Simulation summary

We ran r2SCAN on Sr2CaNi7B2 in R-3m and found that its 450 nm reflectance is 46 %, its 550 nm reflectance is 52 %, its 633 nm reflectance is 55 % and its 650 nm reflectance is 56 %. We ran r2SCAN on Ca4LaPd5 in P4/mmm and found that its worst-axis ρ_0λ is 24.3 ×10⁻¹⁶ Ω m². We ran RPBE on GeSr4Zn2 in Pnma and found that its energy of nitrogen adsorption with the revised Perdew–Burke–Ernzerhof (RPBE) functional is -0.96 eV. We ran r2SCAN+rVV10 on amorphous ITZO (Zn:Sn:In = 75:20:5) (remark: a learned potential made the glass) and found that its mass density is 5.95 g/cm3. When IrKS2 in R3m (ε_[0001] = +3%, uniaxial) is calculated with SCAN, the computed direct gap E_g,dir is 1.660 eV. We ran r2SCAN+rVV10 on As2K2Ni in Cmcm and found that its 4p orbital population per As atom (occupied states) is 4.0 and its As 4p-band center vs. VBM (occupied states) is -3.16 eV. When Ag2O4RbV in I-42m is calculated with r2SCAN, the electron band mass is 0.96 m₀. When a zinc-on-nitrogen antisite in MgN2Zn2 in P-3m1 (reservoirs: phases into which the host would decompose) is calculated with r2SCAN with HSE06 band edges (remark: further charges may be stable), the defect formation energy of the +3 charge state for E_F at the valence band edge is 0.81 eV, the defect formation energy of the +2 charge state for E_F at the valence band edge is 1.90 eV and the defect formation energy of the +1 charge state for E_F at the valence band edge is 3.17 eV. When C18H12CrF6 in P-1 is calculated with r2SCAN+rVV10, the mean atoms-in-molecules (AIM) charge on Cr is 1.07 e, the mean atoms-in-molecules (AIM) charge on C is 0.12 e, the mean atoms-in-molecules (AIM) charge on H is 0.06 e and the mean atoms-in-molecules (AIM) charge on F is -0.67 e. When GaI3La3 in I4132 is calculated with r2SCAN+rVV10, the unscreened Drude ħω_p is 1.59 eV, the ħω of the lowest plasmon is 9.85 eV, the α_s (opaque sample) is 71 %, the visible light transmission (VLT) through a 10 nm film is 57 % and the average interband ε₂ between 800 and 2500 nm is 8.5. When Al2Cs2O9P2 in P-1 is calculated with r2SCAN (remark: without LO-TO splitting), the top zone-centre optical mode is 1209 cm⁻¹. We ran r2SCAN on SmCuTeS in Pbca and found that its sulfur electric field gradient (V_zz) is 2.45 ×10²¹ V/m², its EFG asymmetry parameter η at the S site is 0.94, its S NQCC (absolute value) is 4.12 MHz and its maximum sulfur nuclear quadrupole resonance (NQR) frequency is 2.34 MHz. We ran r2SCAN+D4 on iridarsenite (iridium diarsenide) and found that its formation enthalpy is -0.6 eV atom⁻¹. When Al2BGaSb4 in Pm is calculated with SevenNet-l3i5 (machine-learned potential), the bulk modulus is 52 GPa. When a freestanding sheet of PbSeTeZn (bilayer, one layer rotated by 180°, Se at the hollow site) is calculated with LDA, the bilayer binding energy is 0.219 J/m2. We ran r2SCAN on Pt6RuTa2 in C2/m and found that its D(E_F) is 0.56 per eV per atom. When Cu2S2SeSi in Imm2 is calculated with r2SCAN, the E_above_hull is 5 meV atom⁻¹, the cohesive energy E_c is 3.97 eV atom⁻¹ and the ρ is 4.45 g/cm3. We ran LDA on Al4GaNP4 in Imm2 (-1% uniaxial strain along [001]) and found that its computed direct gap E_g,dir is 0.611 eV. We ran r2SCAN+rVV10 shifted to the HSE06 gap on AcBaPSe in R3m and found that its computed absorption edge offset above E_g is 0.07 eV, its threshold energy for direct absorption of 10 per micrometer is 2.03 eV, its linear absorption coefficient (direct transitions, 589 nm) is 11 per μm and its ideal PCE at 0.5 μm absorber thickness (direct transitions only) is 27.9 %. When Cl8CoMg3 in R-3m is calculated with r2SCAN+U+rVV10, the formation enthalpy is -1.9 eV atom⁻¹. We ran r2SCAN+U+rVV10 on Br12Cs4Mn3Sn in Im-3m and found that its E_above_hull is 24 meV atom⁻¹, its ρ is 4.48 g/cm3 and its spin-orbit-corrected formation energy per atom is -1.542 eV atom⁻¹. We ran r2SCAN+D3(BJ) on C26H10N4Se4 in P-1 (keeping the C26H10N4S4 lattice) (remark: doubtful) and found that its electron band mass is 1.19 m₀. We ran r2SCAN0 on chalcostibite copper antimony disulphide (biaxial ε_∥ = -1.5%, (001) plane) and found that its computed direct gap E_g,dir is 2.535 eV. Experimentally, unstrained CuSbS2 (Pnma) has a smallest direct gap of 1.45 eV (powder, diffuse reflectance). We ran SOGGA on CdMgS3SeZn2 in Cm (remark: doubtful: it includes the strain energy of another functional's geometry) and found that its formation enthalpy is -0.8 eV atom⁻¹. We ran r2SCAN+rVV10 on C13H10N4O in P-1 and found that its m* of holes at 8° from the normal to (100) is 39 m₀ and its hole mass 17° off the (010) normal is 47 m₀. When the (100) surface of Ti2PtSi2 in P4/mbm (6.2 Å film) is calculated with r2SCAN, the γ_surf is 2.1 J/m2. When InY2Zn7 in P-4m2 is calculated with r2SCAN, the width of the hyperbolic region is 0.00 eV and the average interband ε₂ between 800 and 2500 nm is 28. We ran r2SCAN+rVV10 shifted to the HSE06 gap on AcRb2SbTe4 in P2/m and found that its computed absorption edge offset above E_g is 0.34 eV, its threshold energy for direct absorption of 10 per micrometer is 2.32 eV, its linear absorption coefficient (direct transitions, 589 nm) is 1.6 per μm and its ideal PCE at 0.5 μm absorber thickness (direct transitions only) is 18.8 %. When a potassium interstitial in amorphous La2Si2O7 is calculated with HSE06 (remark: this method failed its lab check; a learned potential made the glass; the carrier often lies away from the defect), the σ of ε(+1/0) − E_VBM over sites is 0.29 eV. When BiLuO4 in C2/c is calculated with r2SCAN, the splitting of the top two valence bands is 0.20 eV. When the interface between a-Si0.9Sr0.1O1.9 and GaN is calculated with r2SCAN with hybrid band edges (remark: a learned potential made the glass), the hole injection barrier is 1.37 eV. When amorphous S-Ge-Sb (35 at.% Ge and 12 at.% Sb, balance S) is calculated with HSE06 (remark: a learned potential made the glass), the computed electronic band gap ignoring tail states is 2.124 eV.